Calculated properties

BaPbSn2O6 (space group Pmm2, #25)
functional: DFT-LDA
theoretical Eg (direct): 1.613 eV

Zr2PdS6 (space group P-1, #2), on the lattice of Ti2PdS6
functional: r2SCAN+D3(BJ)
theoretical Eg (direct): 0.378 eV

Na2LiSbS4 (space group I-4, #82), on the lattice of Na2LiSbSe4
functional: TASK
theoretical Eg (direct): 2.976 eV

ordered LiNaS0.5Te0.5 (space group P4mm, #99)
functional: HSE06 hybrid DFT
theoretical Eg (direct): 2.321 eV

chalcopyrite lithium indium sulfide (space group I-42d, #122)
functional: HISS
theoretical Eg (direct): 3.759 eV
lab value: LiInS2 (orthorhombic wurtzite-type (beta-NaFeO2 type), Pna21): band gap = 3.57 eV (single crystal, 300 K, optical absorption edge)

ordered Mg0.5Hg0.5S0.25Te0.75 (space group R3m, #160)
functional: HSE06 hybrid DFT
theoretical Eg (direct): 0.188 eV

silver gallium ditelluride (space group I-42d, #122)
functional: HSE12s
theoretical Eg (direct): 1.280 eV
lab value: band gap = 1.36 eV

ordered Ge0.6Si0.4 (space group R-3m, #166), +4.5% biaxial strain in the (0001) plane, other dimensions held
functional: HSE06 hybrid DFT
theoretical Eg (direct): 0.487 eV
E_strained − E_unstrained: 52.83 meV/atom
avg. in-plane stress (+ = tension): 7.802 GPa

BaNiO3 (space group P63mc), +1% biaxial strain in the (10-10) plane
functional: DD-PBE0
theoretical Eg (direct): 3.007 eV

PbHgSe2 (space group Pmc2_1, #26)
functional: WC
theoretical Eg (direct): 1.079 eV

HfTeH2 (space group R-3m, #166)
functional: Hartree-Fock
theoretical Eg (direct): 5.942 eV

magnesium hexafluorostannate (space group Fm-3m, #225)
functional: TM
theoretical Eg (direct): 5.127 eV